Calculated properties

Within r2SCAN meta-GGA, ordered Rb0.5K0.5PbF3 [Amm2] is found to have an Eg (r2SCAN, no SOC) of 3.89 eV. Ta2Rh5Al [Pbam] was studied in r2SCAN meta-GGA, where its wavelength of the dip in R(λ) equals 660 nm and its reflectivity at the bottom of the spectral dip equals 53 %. Within r2SCAN+rVV10, Hg2SiO4 [Fddd] is found to have a theoretical lowest direct bandgap including spin-orbit interaction of 1.84 eV. Zn4Au5Ag [P4/mmm] was studied in r2SCAN meta-GGA, where its density of states at the Fermi level equals 0.24 per eV per atom. SnTa2Te4 [Imm2] was studied in PET-OMat-S (machine-learned potential), where its E_f equals -0.2 eV atom⁻¹. Within RS-DDH, cubic perovskite SrSiO3 is found to have a theoretical smallest valence-to-conduction band gap at the same k-point of 6.077 eV. Within r2SCAN meta-GGA, MnAl2 [C2/c] is found to have an elastic constant C46 of -12.2 GPa. Holes in CsAl(NH2)4 [P4/n] was studied in r2SCAN+SOC (remark: The holes are so heavy that they may hop rather than move in bands, which the calculation assumes), where its thermoelectric power (TEP) at 300 K with doping of 1e+18 per cubic centimetre equals 777 μV K⁻¹, its thermoelectric power (TEP) at 300 K with doping of 1e+19 per cubic centimetre equals 579 μV K⁻¹, its thermoelectric power (TEP) at 300 K with doping of 1e+20 per cubic centimetre equals 381 μV K⁻¹ and its thermoelectric power (TEP) at 300 K with doping of 1e+21 per cubic centimetre equals 182 μV K⁻¹. Within r2SCAN meta-GGA, BiYbRa2O6 [Fm-3m] is found to have a theoretical energy band gap of 0.8 eV. Within r2SCAN+rVV10, Bi2WO10Te2 [C2/c] (at 300 kelvin) is found to have a lattice heat conductivity of 2.0 W m-1 K-1, a lattice thermal conductivity κl in the absence of isotopic disorder of 2.0 W m-1 K-1, a lattice thermal conductivity of a polycrystal with 100 nm grains of 1.6 W m-1 K-1, a lattice thermal diffusivity of 0.87 mm²/s, a volumetric heat capacity at constant volume of 2.30 MJ/(m³ K) and a Cv-weighted anharmonic phonon linewidth as % of frequency of 2.5. L12 Pt3Cr was studied in r2SCAN meta-GGA, where its D(E) averaged from about 0.4 eV below to about 0.4 eV above EF equals 1.091 states/eV per atom, its near-EF spin polarization equals 49.55 %, its largest local magnetic moment (spin contribution) equals 3.180 μ_B and its atomic orbital magnetic moment (most magnetic element) equals 0.154 μ_B. Experiment gives it an ordered moment of 2.88 μB (for Cr, polarized neutron diffraction). NdAsO4 [I41/a] was studied in r2SCAN shifted to the HSE06 gap (remark: 4f levels left out), where its direct absorption onset at α = 1 μm⁻¹ equals 6.25 eV, its theoretical absorption threshold measured from the band-gap energy equals 0.04 eV, its direct absorption onset at α = 10 μm⁻¹ equals 6.66 eV, its α at 589 nm (direct transitions only) equals 0.00 per μm and its limiting efficiency of a 0.5-micrometre-thick solar cell based on the direct absorption spectrum equals 0.0 %. TiN2O6F2 [P-3] was studied in r2SCAN meta-GGA, where its average ε∞ equals 3.572, its mean long-wavelength refractive index equals 1.890 and its ne − no equals -0.305. Within r2SCAN shifted to the HSE06 gap+SOC, AcTlI [R-3m] is found to have a theoretical absorption threshold measured from the band-gap energy of 0.23 eV, a direct absorption onset at α = 10 μm⁻¹ of 1.37 eV, an α at 589 nm (direct transitions only) of 37 per μm and a limiting efficiency of a 0.5-micrometre-thick solar cell based on the direct absorption spectrum of 12.6 %. Rh2LaSb [Pnma] was studied in r2SCAN meta-GGA, where its ωp equals 2.64 eV, its root-mean-square Fermi velocity equals 3.38 ×10⁵ m/s, its product of resistivity and mean free path equals 25.9 ×10⁻¹⁶ Ω m², its minimum plasma energy ħω_p equals 1.79 eV, its maximum Drude plasma frequency equals 3.60 eV and its product of resistivity and electron mean free path along the most favourable axis equals 15.5 ×10⁻¹⁶ Ω m². Al4RhRu3 [I4/mmm] was studied in r2SCAN meta-GGA, where its Bader volume averaged over Ru sites equals 21.7 Å³, its Bader volume averaged over Rh sites equals 21.1 Å³ and its Bader volume averaged over Al sites equals 4.9 Å³. Within HSE06 hybrid DFT, Zr-site Ca in monoclinic ZrO2 [P2_1/c] is found to have a metastable trap level Et − Ev (-2/-1) of 0.85 eV and a metastable trap depth Ec − Et (-2/-1) of 4.36 eV. TaYO4 [Cmc2_1] was studied in HSE06+BSE, where its Eb (lowest direct exciton) equals 0.489 eV, its lowest dipole-allowed exciton energy equals 4.827 eV and its refractive index at λ = 589 nm from the Bethe–Salpeter equation equals 2.210. Within r2SCAN+U, Ni2BaF6 [P-31m] is found to have an incompressibility of 72 GPa. Within r2SCAN meta-GGA, Pu3BaK4O12 [Im-3m] is found to have a Pu local moment of 1.90 μ_B. Within r2SCAN with HSE06 band edges, the Cu interstitial in anatase (TiO2) (defect formation energy minimized over growth conditions) (remark: further charges may be stable) is found to have a defect formation energy of the +3 charge state for EF at the valence band edge of -5.71 eV, a defect formation energy of the +2 charge state for EF at the valence band edge of -4.22 eV and a defect formation energy of the +1 charge state for EF at the valence band edge of -1.49 eV. Within HSE06+D3, B2 CsBr is found to have a cell length a of 4.233 Å. Experimentally, it has a = 4.286 Å (CsCl type, 298 K). Within r2SCAN with HSE06 band edges, Li-site Tb in ReLi5O6 [C2/m] (Wyckoff position 4g (0, 0.32, 0)) (remark: further charges may be stable) is found to have an emission FWHM at 300 K for hole capture in charge state +1 of 0.66 eV. CoNi3Te8 [C2/m] was studied in r2SCAN+rVV10, where its imaginary part of the interband dielectric function at 0.5 eV equals 52, its imaginary part of the interband dielectric function at 0.75 eV equals 41, its imaginary part of the interband dielectric function at 1 eV equals 33, its imaginary part of the interband dielectric function at 1.25 eV equals 33, its imaginary part of the interband dielectric function at 1.5 eV equals 29 and its imaginary part of the interband dielectric function at 2 eV equals 22.